ordered LiBr0.75Cl0.25 (Pm-3m, #221); HSE06, on the structure from r2SCAN+rVV10; optical dielectric constant ε∞ calculated with HSE06 3.17
sodium hexafluorotitanate (P321, #150); HSE06, on the structure from r2SCAN+rVV10; optical dielectric constant ε∞ calculated with HSE06 2.01
Hf1 O9 P2 Zn2 (I4cm, #108); HSE06, on the structure from r2SCAN; optical dielectric constant ε∞ calculated with HSE06 2.84
perovskite cesium cadmium fluoride; HSE06, on the structure from r2SCAN; optical dielectric constant ε∞ calculated with HSE06 2.42
dolomite-type MgCd(CO3)2 (R-3); HSE06, on the structure from r2SCAN; optical dielectric constant ε∞ calculated with HSE06 2.84
monoclinic scandium oxyfluoride; HSE06, on the structure from r2SCAN; optical dielectric constant ε∞ calculated with HSE06 3.26
berlinite (aluminium phosphate) (P3121, #152); HSE06, on the structure from r2SCAN+rVV10; optical dielectric constant ε∞ calculated with HSE06 2.32; vs experiment: electronic permittivity = 2.32 (in the basal plane, optical value quoted from Weber's handbook)
Cd1 S4 Si1 Sn1 (I-4, #82); HSE06, on the structure from r2SCAN+rVV10; optical dielectric constant ε∞ calculated with HSE06 7.64
F6 In1 Lu1 (R-3, #148); HSE06, on the structure from r2SCAN; optical dielectric constant ε∞ calculated with HSE06 1.98
potassium metaborate (R-3c, #167); HSE06, on the structure from r2SCAN; optical dielectric constant ε∞ calculated with HSE06 2.27
Cs1 P1 S4 Zn1 (I-4, #82); HSE06, on the structure from r2SCAN+rVV10; optical dielectric constant ε∞ calculated with HSE06 3.73